{"compound": "CsOsWO6", "space_group": "Imma", "method": "DFT (r2SCAN)", "electron density of states mass [m_e]": 1.0, "effective density of conduction states at 300 K [per cm³]": 2.6e+19, "distance to the next conduction band of its spin [eV]": 0.15, "hole mass [m_e]": 1.5, "hole density of states mass [m_e]": 2.0, "effective density of valence states at 300 K [per cm³]": 7.2e+19}
{"compound": "rubidium tetrathiotungstate (Rb2WS4)", "space_group": "Pnma", "system": "at a temperature of 300 K", "method": "r²SCAN+rVV10", "frequency below which heat is carried in 100 nm grains (50%) [cm-1]": 28, "frequency below which heat is carried in 100 nm grains (90%) [cm-1]": 57}
{"compound": "NaIn3I8", "space_group": "C2/m", "method": "r²SCAN+rVV10", "nearest neighbours (In–I) [Å]": 2.71, "nearest neighbours (Na–I) [Å]": 3.11}
{"compound": "I41/a ZrGeO4(001) on R-3 BaSnF6(01-12)", "method": "r²SCAN+rVV10", "work of separation [J/m²]": 1.07, "shortest distance across [Å]": 2.04, "interface dipole [eV]": 0.104}
{"compound": "Ca2CuAu", "space_group": "P2_1/m", "method": "DFT (r2SCAN)", "reflectance (450 nm) [%]": 51, "reflectance (550 nm) [%]": 56, "reflectance (633 nm) [%]": 55, "reflectance (650 nm) [%]": 56}
{"compound": "VPd7", "space_group": "I4/mmm", "method": "MEAM (force field)", "remark": "without LO-TO splitting", "highest zone-center phonon [cm-1]": 252}
{"compound": "F-43m CdS(110) on P63/mmc AgCoO2(10-10)", "method": "r²SCAN+rVV10", "work of separation [J/m²]": 0.805, "shortest distance across [Å]": 2.21, "interface dipole [eV]": -0.171}
{"compound": "KY2FeO6", "space_group": "R-3", "method": "DFT (r2SCAN)", "lowest optical phonon at the zone centre (negative if imaginary) [cm⁻¹]": 103.5}
{"compound": "Sr2ZnUO6", "space_group": "P21/c", "method": "DFT (r2SCAN)", "shear modulus [GPa]": 45.6, "Young's modulus [GPa]": 122, "Poisson ratio": 0.34, "density [g/cm³]": 6.89, "hydrostatic bulk modulus [GPa]": 127, "universal anisotropy index": 0.30}
{"compound": "rock-salt GaTe", "space_group": "Fm-3m", "system": "-0.75% uniaxial strain along [001]", "observed": "unstrained GaTe (C2/m): volume = 29.94 Å³/atom (diffraction)", "method": "DFT (PBEsol)", "volume [Å³/atom]": 24.3}
{"compound": "La4AlSi3", "space_group": "Pmm2", "method": "DFT (r2SCAN)", "log moment slope with log volume": 0.41, "hydrostatic bulk modulus [GPa]": 62.8}
{"compound": "melilite-type Sr2MnGe2O7", "method": "hybrid DFT (HSE06)", "remark": "with a line 80% as strong at 721 cm⁻¹", "frequency of the strongest infrared line in HSE06 [cm⁻¹]": 313}
{"compound": "VSe2", "space_group": "R-3m", "method": "r²SCAN+rVV10", "interband ε2 (3 eV)": 8.1, "interband ε2 (5 eV)": 7.5}
{"compound": "Sr2CaN", "space_group": "Immm", "method": "r²SCAN+rVV10", "colour CIELAB (L*)": 52, "colour CIELAB (a*)": -2, "colour CIELAB (b*)": -5, "colour CIELAB (C*)": 5}
{"compound": "Ga7AlN6P2", "space_group": "Pm", "system": "neutral gallium vacancy (site 4 of 5), 32-atom host supercell", "method": "r²SCAN+rVV10", "remark": "doubtful: the moment doesn't fit the electron count, so bands are partly filled on this k-mesh", "net spin moment of the cell [μB]": 1.148, "largest spin moment on one atom [μB]": 0.300}
{"compound": "MnCoBi3", "space_group": "Cmmm", "method": "rev-vdW-DF2", "volume [Å³/atom]": 23.5}
{"compound": "C6H5Br3Se(010) slab", "space_group": "C2/c", "system": "terminated by 2 H, with 2 H, 4 C, C2H2, C2H2 and 4 C beneath, from the bulk band edges", "method": "hybrid DFT (HSE06)", "surface electron affinity [eV]": 3.24}
{"compound": "YPb2", "space_group": "Cmcm", "system": "biaxial ε_∥ = -1.5%, (100) plane", "method": "PET-MAD-S 1.6 (machine-learned potential)", "remark": "without LO-TO splitting", "highest zone-center phonon [cm-1]": 148}
{"compound": "Pd4Ag7Au", "space_group": "P-1", "method": "DFT (r2SCAN)", "volume [Å³/atom]": 16.4}
{"compound": "NaMnBr4", "space_group": "C2/c", "method": "r²SCAN+U+rVV10 shifted to the HSE06 gap", "calculated onset above band gap [eV]": 0.08, "onset of direct absorption at 10 per μm [eV]": 1.84, "direct absorption at 589 nm [per μm]": 21, "efficiency of an ideal solar cell 0.5 μm thick by direct absorption [%]": 29.2}
{"compound": "CuIn2AsTe2", "space_group": "I-4m2", "method": "r²SCANh", "calculated least direct gap [eV]": 0.63, "density [g/cm³]": 5.84, "energy above competing phases [meV/atom]": 3}
{"compound": "Hf2Se3Te", "space_group": "Cm", "system": "under 4 GPa", "method": "r²SCAN+D3(BJ)", "lowest optical phonon at the zone centre (negative if imaginary) [cm⁻¹]": 61.52}
{"compound": "NaBaAs", "space_group": "P-62m", "method": "MS-B86bl", "volume [Å³/atom]": 31.1}
{"compound": "V2FeRh5", "space_group": "Pbam", "method": "DFT (r2SCAN)", "formation energy [eV/atom]": -0.36}
{"compound": "CuAl2-type Zr2Ni", "method": "DFT (r2SCAN)", "resistivity times mean free path along worst axis [×10⁻¹⁶ Ω m²]": 17.5}
{"compound": "SrN3Br", "space_group": "P2_1/m", "method": "DFT (PBEsol)", "volume [Å³/atom]": 17.7}
{"compound": "VS3O9", "space_group": "Cc", "method": "r²SCAN+U", "remark": "without LO-TO splitting", "highest zone-center phonon [cm-1]": 1354}
{"compound": "NiTi6N3", "space_group": "P2_1/m", "method": "DFT (r2SCAN)", "states at the Fermi level [per eV per atom]": 0.51}
{"compound": "P-3m1 MgCl2(0001)/Immm Rb2PtS2(011) interface", "method": "r²SCAN+rVV10 with HSE06 band edges", "valence offset (film less substrate) [eV]": -5.64, "conduction offset (film less substrate) [eV]": -1.05}
{"compound": "CoIr7", "space_group": "Fm-3m", "method": "DFT (r2SCAN)", "log moment slope with log volume": 0.55, "hydrostatic bulk modulus [GPa]": 348}
{"compound": "I-42d ZnSnAs2(100)/P-4m2 AlGaAs2(001) [zincblende (100)] interface, lattice match 4", "method": "r²SCAN+rVV10 with dielectric-dependent hybrid r²SCAN band edges", "remark": "not checked against measurements", "valence offset (film less substrate) [eV]": 0.44, "conduction offset (film less substrate) [eV]": -0.79}
{"compound": "HfNiBC", "space_group": "P4/nmm", "method": "DFT (r2SCAN)", "states at the Fermi level per eV per atom of its element (Hf 5d)": 0.52, "states at the Fermi level per eV per atom of its element (Ni 3d)": 0.83, "states at the Fermi level per eV per atom of its element (B 2p)": 0.24, "states at the Fermi level per eV per atom of its element (C 2p)": 0.15}